First-principles data

When CuTe2Br in P21/c is calculated with r2SCAN+rVV10, the hydrostatic pressure coefficient of the energy gap is -63.3 meV/GPa, the calculated V(dE_g/dV) is 1.32 eV, the calculated dE_g^dir/d ln V is 0.59 eV and the bulk modulus under hydrostatic loading is 20.8 GPa.
When triclinic C₁₆H₁₅AgN₄O₃S in #2 is calculated with r2SCAN+rVV10, the hydrostatic pressure coefficient of the energy gap is -148 meV/GPa, the calculated V(dE_g/dV) is 1.58 eV, the calculated dE_g^dir/d ln V is 1.49 eV and the bulk modulus under hydrostatic loading is 10.7 GPa.
We ran r2SCAN+rVV10 on monoclinic Cu₃(TeO₃)₂F₂ in #12 and found that its hydrostatic pressure coefficient of the energy gap is -27.3 meV/GPa, its calculated V(dE_g/dV) is 1.04 eV, its calculated dE_g^dir/d ln V is 0.68 eV, its volume scaling exponent of the magnetic moment is 0.12 and its bulk modulus under hydrostatic loading is 38.0 GPa.
When monoclinic Sr₂InMoO₆ in #14 is calculated with r2SCAN+U, the hydrostatic pressure coefficient of the energy gap is -6.8 meV/GPa, the calculated V(dE_g/dV) is 1.06 eV, the calculated dE_g^dir/d ln V is 1.15 eV, the volume scaling exponent of the magnetic moment is 0.28 and the bulk modulus under hydrostatic loading is 156 GPa.
We ran r²SCAN on monoclinic K₃CaHP₂O₈ in #12 and found that its hydrostatic pressure coefficient of the energy gap is 111 meV/GPa, its calculated V(dE_g/dV) is -6.29 eV, its calculated dE_g^dir/d ln V is -6.29 eV and its bulk modulus under hydrostatic loading is 56.8 GPa.
When monoclinic AlVO₄ in #13 is calculated with r²SCAN, the hydrostatic pressure coefficient of the energy gap is 4.9 meV/GPa, the calculated V(dE_g/dV) is -1.17 eV, the calculated dE_g^dir/d ln V is -1.55 eV and the bulk modulus under hydrostatic loading is 237 GPa.
When CaLa2CrO6 in P-1 is calculated with r2SCAN+U, the hydrostatic pressure coefficient of the energy gap is -3.2 meV/GPa, the calculated V(dE_g/dV) is 0.45 eV, the calculated dE_g^dir/d ln V is 0.39 eV, the volume scaling exponent of the magnetic moment is 0.36 and the bulk modulus under hydrostatic loading is 142 GPa.
When orthorhombic Bi₂CdGeO₆ in #60 is calculated with r²SCAN, the hydrostatic pressure coefficient of the energy gap is 9.9 meV/GPa, the calculated V(dE_g/dV) is -0.73 eV, the calculated dE_g^dir/d ln V is -0.73 eV and the bulk modulus under hydrostatic loading is 73.3 GPa.
We ran r²SCAN on KCu3Se2 in C2/m and found that its hydrostatic pressure coefficient of the energy gap is 25.0 meV/GPa, its calculated V(dE_g/dV) is -1.07 eV, its calculated dE_g^dir/d ln V is -1.37 eV and its bulk modulus under hydrostatic loading is 42.8 GPa.
When rhombohedral Y₂CSe in #166 is calculated with r²SCAN, the hydrostatic pressure coefficient of the energy gap is -26.3 meV/GPa, the calculated V(dE_g/dV) is 2.71 eV, the calculated dE_g^dir/d ln V is 2.68 eV and the bulk modulus under hydrostatic loading is 103 GPa.
Measurements on Ga2Te2Se (defect zincblende, periodic 2D vacancy structures, F-43m) find a bulk modulus of 45 GPa (powder, 300 K, high-pressure X-ray diffraction in diamond anvil cell). We ran r2SCAN+rVV10 on orthorhombic Ga₂Te₂Se in #44 and found that its hydrostatic pressure coefficient of the energy gap is -86.7 meV/GPa, its calculated V(dE_g/dV) is 2.58 eV and its bulk modulus under hydrostatic loading is 29.7 GPa.
We ran r²SCAN on monoclinic Sr₂LaRuO₆ in #14 and found that its hydrostatic pressure coefficient of the energy gap is -4.2 meV/GPa, its calculated V(dE_g/dV) is 0.56 eV, its calculated dE_g^dir/d ln V is 0.52 eV, its volume scaling exponent of the magnetic moment is 0.10 and its bulk modulus under hydrostatic loading is 134 GPa.
In the lab, SrTiO3 (Pm-3m) shows a bulk modulus of 174.1 GPa (adiabatic). We ran r²SCAN on cubic SrTiO₃ in #221 and found that its hydrostatic pressure coefficient of the energy gap is 12.3 meV/GPa, its calculated V(dE_g/dV) is -2.32 eV, its calculated dE_g^dir/d ln V is -1.72 eV and its bulk modulus under hydrostatic loading is 190 GPa.
When triclinic C₁₆H₁₂N₂O₄PbS in #2 is calculated with r2SCAN+rVV10, the hydrostatic pressure coefficient of the energy gap is -78.7 meV/GPa, the calculated V(dE_g/dV) is 1.39 eV, the calculated dE_g^dir/d ln V is 1.01 eV and the bulk modulus under hydrostatic loading is 17.6 GPa.
When monoclinic Ba₂SnTe₂S₂ in #11 is calculated with r2SCAN+rVV10, the hydrostatic pressure coefficient of the energy gap is -125 meV/GPa, the calculated V(dE_g/dV) is 3.80 eV and the bulk modulus under hydrostatic loading is 30.5 GPa.
We ran r2SCAN+rVV10 on monoclinic Mg(ClO₄)₂·2H₂O in #12 and found that its hydrostatic pressure coefficient of the energy gap is 89.7 meV/GPa, its calculated V(dE_g/dV) is -1.64 eV, its calculated dE_g^dir/d ln V is -2.29 eV and its bulk modulus under hydrostatic loading is 18.3 GPa.
We ran r2SCAN+rVV10 on triclinic C₆H₁₁O₅N in #1 and found that its hydrostatic pressure coefficient of the energy gap is -61.5 meV/GPa, its calculated V(dE_g/dV) is 1.38 eV, its calculated dE_g^dir/d ln V is 1.44 eV and its bulk modulus under hydrostatic loading is 22.5 GPa.
When hexagonal Y₂(SeO₃)₃ in #176 is calculated with r²SCAN, the hydrostatic pressure coefficient of the energy gap is 9.2 meV/GPa, the calculated V(dE_g/dV) is -0.10 eV, the calculated dE_g^dir/d ln V is -1.26 eV and the bulk modulus under hydrostatic loading is 10.6 GPa.
We ran r²SCAN on cubic Nb₃Sb₂Te₅ in #217 and found that its hydrostatic pressure coefficient of the energy gap is 8.9 meV/GPa, its calculated V(dE_g/dV) is -0.88 eV and its bulk modulus under hydrostatic loading is 98.3 GPa.
When C6H13Cl2NO in P-1 is calculated with r2SCAN+rVV10, the hydrostatic pressure coefficient of the energy gap is 41.7 meV/GPa, the calculated V(dE_g/dV) is -0.53 eV, the calculated dE_g^dir/d ln V is -0.15 eV and the bulk modulus under hydrostatic loading is 12.8 GPa.
When cubic BaSrAuBi in #216 is calculated with r2SCAN+rVV10, the hydrostatic pressure coefficient of the energy gap is -28.1 meV/GPa, the calculated V(dE_g/dV) is 1.06 eV, the calculated dE_g^dir/d ln V is 0.81 eV and the bulk modulus under hydrostatic loading is 37.7 GPa.
We ran r²SCAN on monoclinic BaIn₂Si₃O₁₀ in #11 and found that its hydrostatic pressure coefficient of the energy gap is 59.6 meV/GPa, its calculated V(dE_g/dV) is -7.08 eV, its calculated dE_g^dir/d ln V is -7.01 eV and its bulk modulus under hydrostatic loading is 119 GPa.
When monoclinic Mg₂HgTe₃ in #9 is calculated with r2SCAN+rVV10, the hydrostatic pressure coefficient of the energy gap is 93.6 meV/GPa, the calculated V(dE_g/dV) is -3.73 eV, the calculated dE_g^dir/d ln V is -3.73 eV and the bulk modulus under hydrostatic loading is 39.8 GPa.
When TiS3 in Cmcm is calculated with r2SCAN+rVV10, the hydrostatic pressure coefficient of the energy gap is -18.4 meV/GPa, the calculated V(dE_g/dV) is 0.67 eV, the calculated dE_g^dir/d ln V is 0.67 eV and the bulk modulus under hydrostatic loading is 36.6 GPa.